Calculated properties

crystal	space group	experimental value	method	result
Li3Nb3MoRu4Ge4	R3m	-	HSE	calculated minimum direct band gap 1.52 eV; density ρ 8.39 g/cm^3; energy relative to the most stable decomposition products -8 meV/atom
chalcopyrite copper gallium sulfide	I-42d	band gap = 2.49 eV	revPBE	calculated minimum direct band gap 0.60 eV
YbZn2P2	P-3m1	-	HSE	calculated minimum direct band gap 1.45 eV; calculated E_gap with SO coupling 0.51 eV; calculated lowest direct bandgap including spin-orbit interaction 0.98 eV
AgAs2O6	C2/m	-	HSE	calculated minimum direct band gap 2.06 eV
Rb2KPu3O12	R-3m	-	r²SCAN	calculated minimum direct band gap 1.25 eV; calculated E_gap with SO coupling 0.87 eV
HfTaCoNiSi2	R3m	-	HSE	calculated minimum direct band gap 1.66 eV
alpha-NaFeO2-type KBiSe2	-	KBiSe2 (alloy, Fm-3m): band gap = 0.84 eV (diffuse reflectance)	r²SCANh	calculated minimum direct band gap 2.25 eV
ScSbSe3	R3m	-	HSE	calculated minimum direct band gap 1.10 eV
BaBe(PO4)F	Cc	-	HSE	calculated minimum direct band gap 8.35 eV; calculated E_gap with SO coupling 8.11 eV
C14H10N2O5Zn	P2/c	-	HSE	calculated minimum direct band gap 2.87 eV; calculated E_gap with SO coupling 2.87 eV
Cs2BaCo2O6	C2/m	-	HSE	calculated minimum direct band gap 2.47 eV
BiB2O4(OH)	P3_1	band gap = 4.28 eV (powder, 295 K, UV-Vis diffuse reflectance)	HSE	calculated minimum direct band gap 5.37 eV; calculated E_gap with SO coupling 4.30 eV; calculated lowest direct bandgap including spin-orbit interaction 4.45 eV
zinc germanate (Zn2GeO4)	P4_122	Zn2GeO4 (R-3): density = 4.823 g/cm³; Zn2GeO4 (willemite, R-3): band gap = 4.6 eV	HSE	calculated minimum direct band gap 3.75 eV; calculated E_gap with SO coupling 3.72 eV; density ρ 6.09 g/cm^3; energy relative to the most stable decomposition products 25 meV/atom
BaCaPd2O5	P-1	-	r²SCAN	calculated minimum direct band gap 0.89 eV
BPH4	Pmma	-	HSE	calculated minimum direct band gap 5.80 eV
ZnCoTeO6	P-31c	-	HSE	calculated minimum direct band gap 2.61 eV; calculated E_gap with SO coupling 2.60 eV